Computed values

* stannite-type Cu2HgSnTe4: DFT (r2SCAN) lowest zone-center optical phonon frequency (negative if imaginary) 35.34 cm-1, direction-averaged CLTE at 300 K 9.812 ppm/°C, Grüneisen parameter at 300 K 1.080, constant-pressure heat capacity at 300 K 196.00 J/(mol K), entropy at 298.15 K 362.64 J/(mol K)
* hcp Fe (P63/mmc): DFT (LDA) lowest zone-center optical phonon frequency (negative if imaginary) 254.1 cm-1, direction-averaged CLTE at 300 K 6.911 ppm/°C, linear thermal expansion coefficient perpendicular to the c axis at 300 K 5.676 ppm/°C, c-axis coefficient of thermal expansion (CTE) at 300 K 9.382 ppm/°C, Grüneisen parameter at 300 K 1.851, constant-pressure heat capacity at 300 K 22.87 J/(mol K); vs experiment: Fe (Im-3m): linear thermal expansion coefficient 11.8 10⁻⁶/K (298 K), Grüneisen parameter 1.7 (298 K, from compiled expansion), heat capacity 25.2 J/(mol K) (at STP); Fe (cubic): linear thermal expansion coefficient 12 10⁻⁶/K (298 K), linear thermal expansion coefficient 11.5 10⁻⁶/K (273 to 293 K)
* HfPdNiGa (F-43m): DFT (r2SCAN) lowest zone-center optical phonon frequency (negative if imaginary) 90.82 cm-1, direction-averaged CLTE at 300 K 13.66 ppm/°C, Grüneisen parameter at 300 K 2.634, constant-pressure heat capacity at 300 K 101.28 J/(mol K), entropy at 298.15 K 166.32 J/(mol K)
* Sc5YN6 (P2/m): PET-OMAD-S (machine-learned potential) lowest zone-center optical phonon frequency (negative if imaginary) 164.0 cm-1, direction-averaged CLTE at 300 K 8.070 ppm/°C, Grüneisen parameter at 300 K 1.712, constant-pressure heat capacity at 300 K 233.5 J/(mol K), entropy at 298.15 K 196.9 J/(mol K)
* AgBiSCl2 (Cmcm): DFT-PBEsol lowest zone-center optical phonon frequency (negative if imaginary) 29.22 cm-1, direction-averaged CLTE at 300 K 20.84 ppm/°C, Grüneisen parameter at 300 K 1.605, constant-pressure heat capacity at 300 K 122.30 J/(mol K), entropy at 298.15 K 207.90 J/(mol K)
* magnesium sulfide (MgS2) (Pnnm): DFT-PBEsol lowest zone-center optical phonon frequency (negative if imaginary) 76.76 cm-1, average ε_∞ 5.683, direction-averaged CLTE at 300 K 9.521 ppm/°C, Grüneisen parameter at 300 K 0.947, constant-pressure heat capacity at 300 K 66.39 J/(mol K), entropy at 298.15 K 76.86 J/(mol K)
* CdSb2 (Pna21): DFT (r2SCAN) lowest zone-center optical phonon frequency (negative if imaginary) 30.75 cm-1, direction-averaged CLTE at 300 K 6.738 ppm/°C, Grüneisen parameter at 300 K 0.684, constant-pressure heat capacity at 300 K 73.02 J/(mol K), entropy at 298.15 K 135.93 J/(mol K)
* BaSrAg2As2 (P-3m1): DFT (r2SCAN) lowest zone-center optical phonon frequency (negative if imaginary) 65.93 cm-1, direction-averaged CLTE at 300 K 14.99 ppm/°C, linear thermal expansion coefficient perpendicular to the c axis at 300 K 14.31 ppm/°C, c-axis coefficient of thermal expansion (CTE) at 300 K 16.35 ppm/°C, Grüneisen parameter at 300 K 1.486, constant-pressure heat capacity at 300 K 148.80 J/(mol K)
* HfAuIn intermetallic (F-43m): PET-OMAD-S (machine-learned potential) lowest zone-center optical phonon frequency (negative if imaginary) 139.6 cm-1, direction-averaged CLTE at 300 K 8.820 ppm/°C, Grüneisen parameter at 300 K 1.764, constant-pressure heat capacity at 300 K 73.53 J/(mol K), entropy at 298.15 K 120.24 J/(mol K)
* BaSrSn (F-43m): PET-OMAD-S (machine-learned potential) lowest zone-center optical phonon frequency (negative if imaginary) 96.09 cm-1, direction-averaged CLTE at 300 K 20.41 ppm/°C, Grüneisen parameter at 300 K 1.426, constant-pressure heat capacity at 300 K 75.84 J/(mol K), entropy at 298.15 K 154.71 J/(mol K)
* strontium calcium gold antimonide (SrCaAuSb) (F-43m): DFT (r2SCAN) lowest zone-center optical phonon frequency (negative if imaginary) 45.01 cm-1, direction-averaged CLTE at 300 K 22.33 ppm/°C, Grüneisen parameter at 300 K 2.092, constant-pressure heat capacity at 300 K 101.84 J/(mol K), entropy at 298.15 K 197.04 J/(mol K)
* MoAl intermetallic (P4/nmm): DFT (r2SCAN) lowest zone-center optical phonon frequency (negative if imaginary) 204.2 cm-1, direction-averaged CLTE at 300 K 7.256 ppm/°C, Grüneisen parameter at 300 K 1.584, constant-pressure heat capacity at 300 K 45.56 J/(mol K), entropy at 298.15 K 49.18 J/(mol K)